r²SCAN predicts that K3CmSi2O7 (P63/mmc) has a nearest-neighbour bond length d(Si–O) of 1.62 Å, a nearest-neighbour distance d(Cm–O) of 2.33 Å and a nearest-neighbour bond length d(K–O) of 2.85 Å.
Stillinger-Weber (force field) gives CdHg4Zn3S8 (R3m) a stiffness matrix element C44 of 25.15 GPa, a Poisson's ratio from the Hill-averaged bulk and shear moduli of 0.336, a longitudinal wave speed c_L in a polycrystal of 4.419 km s⁻¹, a transverse elastic wave velocity in the polycrystal of 2.194 km s⁻¹ and a Debye temperature from elastic constants of 258.0 K.
r²SCAN gives La2Pd3CuGe4 (P-4m2) a R at λ = 450 nm of 41 %, a R at λ = 550 nm of 48 %, a R at λ = 633 nm of 50 % and a R at λ = 650 nm of 51 %.
r2SCAN+rVV10 gives R-3c Ga2O3(10-11) on P42/mnm SnO2(100) a work of separation per unit area of 1.39 J m-2, a minimum interfacial distance of 1.92 Å and an interface dipole potential of 0.463 eV.
HSE06 gives Nd3CuGeSe7 (P63) (remark: 4f levels left out) a calculated E_g^dir of 2.16 eV.
r²SCAN predicts that Zr2NiAsP (P63/mmc) has a mean atomic volume of 16.7 Å3/atom.
r²SCAN gives FeIr6Al (P4/mmm) (uud state) a magnetization M of 0.14 μB/atom.
SevenNet-0 (machine-learned potential) gives SrMnAs2 (I4/mmm) (P = 1.5 GPa) a mean atomic volume of 20.8 Å3/atom.
r²SCAN gives AgGa2Al6 (C2/c) an Ag 4d orbital occupancy per atom of 9.7, a normalized first moment of the occupied Ag 4d projected density of states about E_F of -5.97 eV, a Ga 4s orbital occupancy per atom of 1.1, a normalized first moment of the occupied Ga 4s projected density of states about E_F of -6.07 eV, a Ga 4p orbital occupancy per atom of 2.1 and a normalized first moment of the occupied Ga 4p projected density of states about E_F of -4.24 eV.
r²SCAN predicts that Mg5IrAg4 (P4/mmm) has a rigidity modulus of 34.5 GPa, a Young's modulus of 90.7 GPa, a lateral contraction ratio ν of 0.31, a ρ_calc of 7.16 g/cm^3, a bulk modulus of 79.6 GPa and a universal anisotropy index A^U of 3.5.
r2SCAN+rVV10 gives Ti0.33Pb0.28Nb0.2Si0.19O1.82 glass (remark: a learned potential made the glass) a volumetric mass density of 5.023 g/cm^3, a Young's modulus of 55.626 GPa, a mean cation coordination number of 5.164, a mean bond distance of 2.063 Å and a formation energy relative to the pure elements of -2.733 eV/atom.
r²SCAN predicts that TeO3 (C2/c) has a formation energy per atom of -0.68 eV/atom. As measured, TeO3 (R-3c) has a formation enthalpy of -348 kJ/mol (298 K).
r²SCAN predicts that PrAu2In (Fm-3m) has a real permittivity ε′ at 633 nm of -15 and an imaginary part of the dielectric function at 633 nm of 10.
HSE06 + SOC gives CaPtSi (P213) an intrinsic electron or hole concentration at room temperature of 1.3e+21 per cm³, an intrinsic electron or hole concentration at 600 K of 1.3e+21 per cm³ and an intrinsic electron or hole concentration at 900 K of 1.3e+21 per cm³.
r2SCAN+D3(BJ) gives C28H12F4N4O2S2 (P-1) (P = 1 GPa) an a-axis lattice constant of 6.706 Å, a b lattice parameter of 7.721 Å, a length of lattice vector c of 11.39 Å, a ρ_calc of 1.788 g/cm^3, a mean nearest-neighbour (NN) spacing of 1.236 Å and a shortest center-to-vertex distance in the N coordination polyhedron of 1.157 Å. In experiments on C28H12F4N4O2S2 (P-1), a = 7.971, b = 11.72, c = 7.066 Å (single crystal, 298 K, single-crystal X-ray diffraction, on the paper's own axes).
r2SCAN+rVV10 gives SnBiAs (C2/m) a normalized first moment of the occupied Bi 6p projected density of states about E_F of -2.44 eV, an As 4s orbital occupancy per atom of 1.7, a normalized first moment of the occupied As 4s projected density of states about E_F of -10.47 eV, an As 4p orbital occupancy per atom of 3.5 and a normalized first moment of the occupied As 4p projected density of states about E_F of -2.70 eV.
r²SCAN predicts that Tm2SnS5 (Imm2) (remark: 4f moments left out) has a magnetization M of 0.00 μB/atom.
r²SCAN gives Ca5Ga6O14 (Cmc21) (remark: signs depend on the cell's orientation) an ionic contribution to the Pockels coefficient r42 of 0.58 pm/V, an ionic contribution to the Pockels coefficient r13 of 0.33 pm/V, an ionic contribution to the Pockels coefficient r51 of 0.11 pm/V, an ionic contribution to the Pockels coefficient r33 of -0.12 pm/V and an ionic contribution to the Pockels coefficient r23 of -0.02 pm/V.
HSE06 gives C6H5N2Cl (P-1) a calculated band gap of 3.51 eV.
r2SCAN+rVV10 gives (N2H6)(H2PO4)2 (P21/c) a main component V_zz of the EFG tensor at N of 8.59 ×10²¹ V/m², a quadrupole asymmetry parameter for nitrogen of 0.09, a N quadrupolar coupling constant C_Q (absolute value) of 4.24 MHz, a highest pure quadrupole resonance frequency of nitrogen of 3.28 MHz, a main component V_zz of the EFG tensor at P of 3.23 ×10²¹ V/m² and a quadrupole asymmetry parameter for phosphorus of 0.93.
HSE06+D3 gives Bi3Al3W2Se13 (P312) a mean atomic volume of 22.8 Å3/atom.
r²SCAN gives Sc2HfRu3 (P-3m1) a worst-axis ρ_0λ of 9.90 ×10⁻¹⁶ Ω m².
r2SCAN+rVV10 predicts that Fm-3m KCl(100) on F-43m GaAs(110) has a work of separation per unit area of 0.213 J m-2, a minimum interfacial distance of 2.43 Å and an interface dipole potential of -0.991 eV.
HSE06 gives Fe3OF7 (Cc) a largest magnitude of the magnetisation integrated over one Fe-centred atomic sphere of 4.06 μ_B, a largest magnitude of the magnetisation integrated over one F-centred atomic sphere of 0.18 μ_B and a largest magnitude of the magnetisation integrated over one O-centred atomic sphere of 0.12 μ_B.